First-principles data

With vdW-DF2, we obtain for Li (Fm-3m) a bulk modulus of 15 GPa. In the lab, Li (phase not stated) shows a bulk modulus of 12 GPa (single crystal, 195 K, single-crystal elastic constants).
Calculations on ScMoO4 (#12) with r²SCAN+rVV10 yield a lowest zone-center optical phonon frequency of 40 cm-1, a highest zone-centre vibrational frequency including the LO shift of 880 cm-1 and an average polar-mode frequency ⟨ω⟩ of 47 cm-1.
With r2SCAN, we obtain for Ti5AlSb3 (#193) a mass per unit volume of 6.51 g/cm^3, a cohesive energy (E_coh) of 4.41 eV per atom and an electronic density of states at the Fermi level N(E_F) of 0.587 per eV per atom.
With r2SCAN, we obtain for Fe7NiRh (#146) a computed E_g of 0.00 eV.
With HSE06, we obtain for α-GaO(OH) (#62) a computed E_g of 5.46 eV. In experiments on GaO(OH) (Pnma), the band gap is 5.27 eV (film).
With r²SCAN+rVV10, we obtain for CsRbPa2S6 (Fm-3m) a computed minimum direct band gap of 1.48 eV.
Calculations on LaP3O9 (#20) with r2SCAN yield an E_form of -2.73 eV per atom.
With an optimally tuned hybrid (PBE-based, with a spin-orbit correction), we obtain for Ac2TeSeF2 (#129) a computed E_g^dir − E_g (optimally tuned hybrid) of 0.00 eV.
Calculations on matlockite-type BaClF (#129) with PBE0 yield a computed E_g of 7.59 eV.
Calculations on CoCuBe2 (#139) with r²SCAN with the coupling to phonons yield an electronic specific heat coefficient γ calculated with r2SCAN of 5.29 mJ/(mol K²).
Calculations on BaCu4As2 (#166) with r²SCAN+rVV10 yield a net magnetization of 0.00 μ_B/atom.
With r2SCAN, we obtain for Zr3SiO8 (I-42m) a mass per unit volume of 5.54 g/cm^3, a formation energy with respect to competing phases of 47 meV per atom and a cohesive energy (E_coh) of 7.24 eV per atom.